First-principles data

We ran PBE0 on Ho$_2$Ti$_2$O$_7$ (space group Fd-3m) (remark: 4f levels left out) and found that its calculated minimum direct band gap is 5.29 eV. When alpha-Cs$_3$Sb$_2$Cl$_9$ (space group P321) (on the r2SCAN+rVV10 structure) is calculated with mBJ, the calculated minimum direct band gap is 2.97 eV. Measurements on Cs3Sb2Cl9 (orthorhombic beta phase, Pnma) find an optical gap of 2.98 eV (UV-vis diffuse reflectance). When CdSiN$_2$ (space group Pna2$_1$) is calculated with hybrid DFT (HSE06), the calculated minimum direct band gap is 3.34 eV and the calculated band gap in the presence of spin-orbit coupling is 2.80 eV. We ran r2SCAN+U on BaMoAsO$_6$ (space group P312) and found that its calculated minimum direct band gap is 2.06 eV. We ran hybrid DFT (HSE06) on C30H28Cu2N6O12 (space group P-1) and found that its calculated minimum direct band gap is 3.43 eV. We ran hybrid DFT (HSE06) on Al$_5$C$_3$N (space group P6$_3$/mmc) and found that its calculated minimum direct band gap is 3.08 eV, its crystallographic density D$_x$ is 3.09 g/cm3 and its E$_{hull}$ (compound itself excluded from the hull) is 45 meV/atom. Experiment gives Al5C3N (P63mc) a density of 3.039 g/cm³ (X-ray density, X-ray diffraction). When Mg$_6$Si$_4$C$_4$O$_7$ (space group P-3m1) is calculated with hybrid DFT (HSE06), the calculated minimum direct band gap is 3.65 eV. When BiZrTaO$_6$ (space group P-31c) is calculated with hybrid DFT (HSE06), the calculated minimum direct band gap is 4.03 eV, the calculated band gap in the presence of spin-orbit coupling is 2.88 eV and the calculated E$_g$^dir (with SOC) is 3.14 eV. When Ag2InGaSe4 (space group I-4) is calculated with HSE06+D3, the calculated minimum direct band gap is 1.26 eV, the crystallographic density D$_x$ is 5.85 g/cm3 and the E$_{hull}$ (compound itself excluded from the hull) is 1 meV/atom. When AgGa0.5In0.5Se2 (alloy, I-42d) is measured, the band gap is 1.4 eV (optical transmission edge). When YbAgF4 (space group I4/mcm) is calculated with hybrid DFT (HSE06), the calculated minimum direct band gap is 3.79 eV. When Na$_2$CuO$_2$ (space group Immm) is calculated with hybrid DFT (HSE06), the calculated minimum direct band gap is 2.40 eV. We ran hybrid DFT (HSE06) on Cs$_5$Ge$_2$TeS$_6$ (space group C2/m) and found that its calculated minimum direct band gap is 2.08 eV and its calculated band gap in the presence of spin-orbit coupling is 1.75 eV.